Computed values

compound, symmetry, case, measured, method, remark, result
C16H12B2Mn2O6, P2_1/c, -, -, r2SCAN+rVV10, -, mean electron effective mass 14.00 m_e
CuP4, P2_1/c, -, -, r2SCAN, -, states at the Fermi level 0.31 per eV per atom
Li2Mn3(BO3)3, P1, -, -, r2SCAN+U, -, bulk modulus 89 GPa
Ba2CuHgO4, P4/mmm, -, -, r2SCAN, -, mean electron effective mass 0.98 m_e
Au2InGa3, P-1, -, -, r2SCAN, -, plasma frequency 5.77 eV; rms Fermi velocity 8.95 ×10⁵ m/s; resistivity times mean free path 13.9 ×10⁻¹⁶ Ω m²; lowest plasma frequency 4.29 eV; highest plasma frequency 6.65 eV; resistivity times mean free path along best axis 10.6 ×10⁻¹⁶ Ω m²
glassy O60Y40, -, C in an interstitial position, -, HSE06, this method failed its lab check; a learned potential made the glass; often metastable, standard deviation over sites of the transition level above valence band (+1/0) 0.20 eV
BaHgSn, P6_3/mmc, -, -, r2SCAN with spin–orbit coupling, "The undoped crystal's own electrons and holes change the coefficient by 10 μV/K or more up to 10²⁰ per cm³ at 300 K, up to 10²⁰ at 600 K and up to 10²⁰ at 900 K, and the second set's often at heavier doping and lower temperature too. Those values, of which some even have their sign reversed, hang on the overlap, and on giving electrons and holes the same relaxation time. r2SCAN can close a real gap", "undoped conductivity over relaxation time (a, 300 K) 26 ×10¹⁸ per Ω m s; undoped conductivity over relaxation time (a, 600 K) 30 ×10¹⁸ per Ω m s; undoped conductivity over relaxation time (a, 900 K) 34 ×10¹⁸ per Ω m s; undoped conductivity over relaxation time (c, 300 K) 3.6 ×10¹⁸ per Ω m s; undoped conductivity over relaxation time (c, 600 K) 4.8 ×10¹⁸ per Ω m s; undoped conductivity over relaxation time (c, 900 K) 6.2 ×10¹⁸ per Ω m s"
Na2LaBiTe4, P2/m, -, -, PBEsol, -, static dielectric constant 27.1
Na2O2, P-62m, at 300 K, -, r2SCAN, -, cubic forces at classical thermal displacements percent of harmonic 29; four phonon percent of heat carrying phonons scattering 14; tunnelling percent of conductivity 12
ScZr3Rh12, P4/mmm, -, -, r2SCAN, -, shear modulus 112 GPa; Young's modulus 287 GPa; Poisson ratio 0.29; density 10.7 g/cm³; hydrostatic bulk modulus 223 GPa; universal anisotropy index 0.51
Ag2ZnGeS4, Pc, -, -, PBEsol+D3(BJ), -, mean electron effective mass 0.16 m_e
C6H12Ga4O18P6, P-1, -, -, r2SCAN+rVV10 shifted to the HSE06 gap, -, refractive index at 589 nm (at 31° from a) 1.63; refractive index at 589 nm (at 25° from b) 1.64; refractive index at 589 nm (at 39° from c) 1.65
Sm2Rh6BC, Fm-3m, -, -, mBEEF, doubtful: the cell isn't fully relaxed, net magnetic moment 0.95 μB/atom
CsNiO2, I-42d, -, -, r2SCAN+U, -, formation energy -1.16 eV/atom
Ba2CrTaSO5, I4mm, -, -, PBEsol, not the ground state, elastic constant C44 58.37 GPa; largest spin moment on one atom 2.473 μB; Poisson's ratio (Hill average) 0.252; longitudinal speed of sound in a polycrystal 5.593 km/s; transverse speed of sound in a polycrystal 3.222 km/s; elastic Debye temperature 438.3 K
BaAgAuSiTe4, C2, conduction-band electrons, -, r2SCAN with spin–orbit coupling, "The undoped crystal's own electrons and holes change the coefficient by 10 μV/K or more up to 10¹⁸ per cm³ at 300 K, up to 10¹⁹ at 600 K and up to 10²⁰ at 900 K, and the second set's often at heavier doping and lower temperature too. Those values, of which some even have their sign reversed, hang on the gap, and on giving electrons and holes the same relaxation time. r2SCAN usually makes a gap too narrow. HSE06 gives these bands a gap of 0.44 eV", Seebeck coefficient at 300 K (doping 1e+18 per cm³) -408 μV/K; Seebeck coefficient at 300 K (doping 1e+19 per cm³) -241 μV/K; Seebeck coefficient at 300 K (doping 1e+20 per cm³) -86 μV/K
RhPt3Sb8, R-3, -, -, r2SCAN, -, unscreened plasma energy of free electrons 3.18 eV; least unscreened plasma energy over polarisations 3.11 eV; lowest plasmon 17.23 eV; sunlight absorbed by an opaque piece 47 %; daylight through a 10 nm film 13 %; width of hyperbolic range 0.00 eV
Cs2BaPbF6, P21/c, -, -, r2SCAN+rVV10, -, density 5.24 g/cm³; cohesive energy 4.40 eV/atom
ordered Mg0.75Cd0.25Te, P-4m2, "Mg-site Li, Wyckoff 2f, x = 0.5, y = 0.5, z = 0.25, most favourable chemical potentials for this defect", -, r2SCAN+rVV10 with HSE06 band edges, further charges may be stable, formation energy with Fermi level at valence band top (charge +1) 1.11 eV; formation energy with Fermi level at valence band top (charge 0) 1.00 eV; formation energy with Fermi level at valence band top (charge -1) 1.56 eV
Sr2AgF8, Immm, -, -, r2SCAN, -, cohesive energy 3.96 eV/atom; density 4.98 g/cm³
BiCuNpO6, Cc, -, -, r2SCAN+U, -, energy above hull 90 meV/atom; density 8.04 g/cm³; formation energy with spin-orbit coupling -1.873 eV/atom
BaTeO3, P21/m, La on Ba's site, -, r2SCAN with HSE06 band edges, -, unpaired electrons (charge +1) 0.00; unpaired electrons (charge 0) 1; unpaired electrons (charge -1) 0.00
Mg2Ta2O7, P-1, hole carriers, -, HSE06 with spin–orbit coupling, -, Seebeck coefficient at 900 K (doping 1e+18 per cm³) 842 μV/K; Seebeck coefficient at 900 K (doping 1e+19 per cm³) 644 μV/K; Seebeck coefficient at 900 K (doping 1e+20 per cm³) 446 μV/K; Seebeck coefficient at 900 K (doping 1e+21 per cm³) 252 μV/K
Tl2LaAcS4, P2/m, -, -, r2SCAN+rVV10, -, nearest neighbours (La–S) 2.90 Å; nearest neighbours (Ac–S) 2.97 Å; nearest neighbours (Tl–S) 3.25 Å
Zn2NiIrO6, P2_1/c, -, -, r2SCAN+U, -, bulk modulus 179 GPa
CuAl3As2Te2, P-4m2, -, -, HSE06, -, lattice thermal conductivity along a at 300 K by the Boltzmann equation in HSE06 15.67 W/(m K); lattice thermal conductivity along b at 300 K by the Boltzmann equation in HSE06 15.67 W/(m K); lattice thermal conductivity along c at 300 K by the Boltzmann equation in HSE06 7.53 W/(m K); free path beyond which half of the heat is carried at 300 K by the Boltzmann equation in HSE06 88.0 nm; mean lattice thermal conductivity with one isotope of each element at 300 K by the Boltzmann equation in HSE06 13.30 W/(m K); share of the heat-carrying phonons' scattering that is by four-phonon collisions at 300 K by the Boltzmann equation in HSE06 15.3 %
SnGe3S4, Pmmm, -, -, SevenNet-0 (machine-learned potential), -, formation energy -0.20 eV/atom
Mg6Cu16Si7-type Zr6Ni16Ge7, -, -, -, r2SCAN, -, mean energy of a set of vacancies 1.58 eV
Sn3PO4F3, P1, lattice fixed to that of Ge3PO4F3, "Sn3PO4F3 (R3): optical gap 4.31 eV (at room temperature, by diffuse reflectance, on a powder)", DSH, -, calculated band gap 5.61 eV
CaAlSiH, P3m1, "(11-20) slab, 10.3 Å thick film", -, HSE06, -, calculated band gap 0.94 eV
monoclinic Ni3Sn4(100)/rutile IrO2(110) stack, -, -, -, r2SCAN+rVV10, -, work of separation 1.97 J/m²; shortest distance across 1.94 Å; contact potential -1.46 eV
GaS, R-3m, -, "GaS (P63/mmc): formation enthalpy -46.4 kcal/mol, or -1.01 eV/atom (298 K, combustion calorimetry)", HSE06+D3, -, formation energy -0.76 eV/atom